DFT results

compound  symmetry  theory  result  experiment
BaMoO₄  Cmcm, No. 63  GGA-PBEsol  wavenumber of the lowest-lying optical phonon at the Brillouin zone centre (negative if imaginary) 18.23 1/cm; orientationally averaged electronic relative permittivity εr,∞ 3.205; isotropically averaged linear thermal expansion coefficient (TEC) at 300 K 9.634 ppm/K; average Grüneisen parameter at 300 K 0.675; isobaric heat capacity at 300 K 117.42 J/(mol K); S_298.15 160.80 J/(mol K)  BaMoO4 (I41/a): linear thermal expansion coefficient = 8.53 10⁻⁶/K (powder, 298 to 1273 K, high-temperature X-ray diffraction), heat capacity = 118.4 J/(mol K) (298.15 K, low-temperature calorimetry), standard entropy = 144.3 J/(mol K) (298 K)
ordered In₀.₅Al₀.₅P₀.₅As₀.₅  P3m1, No. 156  GGA-PBEsol  wavenumber of the lowest-lying optical phonon at the Brillouin zone centre (negative if imaginary) 57.33 1/cm; isotropically averaged linear thermal expansion coefficient (TEC) at 300 K 3.870 ppm/K; CTE perpendicular to c at 300 K 3.839 ppm/K; c-axis coefficient of thermal expansion (CTE) at 300 K 3.934 ppm/K; average Grüneisen parameter at 300 K 0.522; isobaric heat capacity at 300 K 44.76 J/(mol K)  -
Ti₂TaAl₅  Pmmm, No. 47  GGA-PBEsol  wavenumber of the lowest-lying optical phonon at the Brillouin zone centre (negative if imaginary) 143.2 1/cm; isotropically averaged linear thermal expansion coefficient (TEC) at 300 K 9.324 ppm/K; average Grüneisen parameter at 300 K 1.498; isobaric heat capacity at 300 K 181.28 J/(mol K); S_298.15 194.96 J/(mol K)  -
ordered InP₀.₅As₀.₂₅Sb₀.₂₅  P-4m2, No. 115  r²SCAN  wavenumber of the lowest-lying optical phonon at the Brillouin zone centre (negative if imaginary) 42.27 1/cm; isotropically averaged linear thermal expansion coefficient (TEC) at 300 K 5.488 ppm/K; average Grüneisen parameter at 300 K 0.696; isobaric heat capacity at 300 K 46.86 J/(mol K); S_298.15 72.84 J/(mol K)  -
TaMoIr₂  Cmmm, No. 65  GGA-PBEsol  wavenumber of the lowest-lying optical phonon at the Brillouin zone centre (negative if imaginary) 86.06 1/cm; isotropically averaged linear thermal expansion coefficient (TEC) at 300 K 6.525 ppm/K; average Grüneisen parameter at 300 K 2.335; isobaric heat capacity at 300 K 98.92 J/(mol K); S_298.15 143.20 J/(mol K)  -
Ti₆InSn  Pm-3, No. 200  PET-OMAD-S (machine-learned potential)  wavenumber of the lowest-lying optical phonon at the Brillouin zone centre (negative if imaginary) 89.10 1/cm; isotropically averaged linear thermal expansion coefficient (TEC) at 300 K 11.53 ppm/K; average Grüneisen parameter at 300 K 1.662; isobaric heat capacity at 300 K 192.16 J/(mol K); S_298.15 262.32 J/(mol K)  -
PdAu2In  P4/mmm  GGA-PBEsol  wavenumber of the lowest-lying optical phonon at the Brillouin zone centre (negative if imaginary) 77.02 1/cm; isotropically averaged linear thermal expansion coefficient (TEC) at 300 K 15.85 ppm/K; average Grüneisen parameter at 300 K 3.081; isobaric heat capacity at 300 K 103.16 J/(mol K); S_298.15 183.84 J/(mol K)  -
Be₅Sc  P6/mmm, No. 191  PET-OMAD-S (machine-learned potential)  wavenumber of the lowest-lying optical phonon at the Brillouin zone centre (negative if imaginary) 270.2 1/cm; isotropically averaged linear thermal expansion coefficient (TEC) at 300 K 9.474 ppm/K; CTE perpendicular to c at 300 K 8.975 ppm/K; c-axis coefficient of thermal expansion (CTE) at 300 K 10.47 ppm/K; average Grüneisen parameter at 300 K 1.028; isobaric heat capacity at 300 K 104.82 J/(mol K)  -